At the r2SCAN+rVV10 and r2SCAN level, ZrOTe (P4/nmm) shows a ⟨ħω_LO⟩ of 37 meV.

As measured, ZnSe (F-43m) has a volume of 22.76 Å³/atom (diffraction). According to Stillinger-Weber (force field), zinc selenide has an atomic volume of 22.8 Å3/atom.

At the r2SCAN with HSE06 band edges level, the point defect V_Zn in CaZnSi2O6 clinopyroxene (remark: further charges may be stable) shows an E(−/2−) - E_VBM of 1.84 eV and an E_CBM - E(−/2−) of 4.33 eV.

At the r2SCAN level, CaTaNbIr2 (I-4m2) shows a shear modulus G of 56.8 GPa, an elastic modulus (E) of 152 GPa, a Poisson's coefficient ν of 0.34, a density of 11.3 g/cc, a modulus of hydrostatic compression of 160 GPa and a universal elastic anisotropy index of 0.12.